DFT results

crystal; symmetry; case; functional; remark; result; measured
Mg2Si; Fm-3m; +2% biaxial strain in the (001) plane, other dimensions held; LDA; doubtful: the gap is so narrow that the bands may be crossed or inverted; calculated smallest direct gap 1.674 eV; unstrained Mg2Si (Fm-3m): smallest direct gap 2.17 eV (roughly, at 77 K, by reflectivity)
PtPdSr₂H₈; C2/m, No. 12; -; HSE06; -; "calculated smallest direct gap 3.108 eV; hole mass (harmonic mean over directions) 0.695 m_e"; -
BeHgC₄N₄S₄; I4̄, No. 82; -; AM05+U; -; calculated smallest direct gap 2.849 eV; -
Pb₃O₄ (trilead tetraoxide); Pbam, No. 55; -; B3PW91; -; "calculated smallest direct gap 2.955 eV; median energy of the optical transitions 7.067 eV"; -
AlSc₂Y₃N₆; C2/m, No. 12; (010) surface plane, 14.7 Å film; HSE06; -; calculated smallest direct gap 1.385 eV; -
Ag₂RbCsBrCl₃; Cm, No. 8; -; M11; -; calculated smallest direct gap 8.693 eV; -
BeCd4Se3Te2; Imm2; at 1 GPa; DD-RSH-CAM; -; calculated smallest direct gap 1.752 eV; -
X2 phase yttrium oxyorthosilicate; -; -1% biaxial strain in the (001) plane; r2SCANh; -; calculated smallest direct gap 6.338 eV; unstrained Y2SiO5 (C2/c): optical gap 6.69 eV (8 K)
AlIrOsTi; F4̄3m, No. 216; -; B3LYP; -; calculated smallest direct gap 1.603 eV; -
AlZnPSe; R3m, No. 160; +2.4% biaxial strain in the (0001) plane; HSE06; -; calculated smallest direct gap 2.827 eV; -
HgIn4As4S; R3m; -; HSE06; -; calculated smallest direct gap 0.332 eV; -
Ba₃SSe₂; Immm, No. 71; on the lattice of Sr3SSe2; HSE06; -; calculated smallest direct gap 2.474 eV; -
CdZn₂Sn₃Se₃Te₃; P31m, No. 157; -; HSE12s; -; calculated smallest direct gap 1.722 eV; -
pyrochlore Sc2Si2O7; Fd-3m; -3% biaxial strain in the (111) plane; HSE06; -; calculated smallest direct gap 5.758 eV; -
PbGe₂F₆; C2/m, No. 12; -; HSE03; -; calculated smallest direct gap 4.393 eV; -
Rb2Sn3Te5; C2/m; -; N12; doubtful: the gap is so narrow that the bands may be crossed or inverted; calculated smallest direct gap 0.251 eV; -
ZnPbO₂; Pnma, No. 62; at 8 GPa; r²SCAN; -; calculated smallest direct gap 2.179 eV; -
C₄H₆I₂N₂Zn; Cmcm, No. 63; -; LDA; -; calculated smallest direct gap 3.803 eV; -
TaAuCl₆; R3̄, No. 148; -; TASK; -; calculated smallest direct gap 1.668 eV; -
SrPbSe2; R-3m; -; GLLB-SC; -; calculated smallest direct gap 2.792 eV; -
Zn₅Cd₂Se₇; R3m, No. 160; -; r2SCAN+D3(BJ)-ATM; -; calculated smallest direct gap 1.321 eV; -
Cs2RbRhCl6; Fm-3m; +1.5% shear strain between [110] and [001]; WC; -; calculated smallest direct gap 1.715 eV; -
arsenopyrite-type iridium dinitride; -; -1.2% uniaxial strain along [010]; PBEsol; -; calculated smallest direct gap 0.966 eV; -
Pb3ZnTe4; P-43m; -; LMBJ; -; calculated smallest direct gap 1.441 eV; -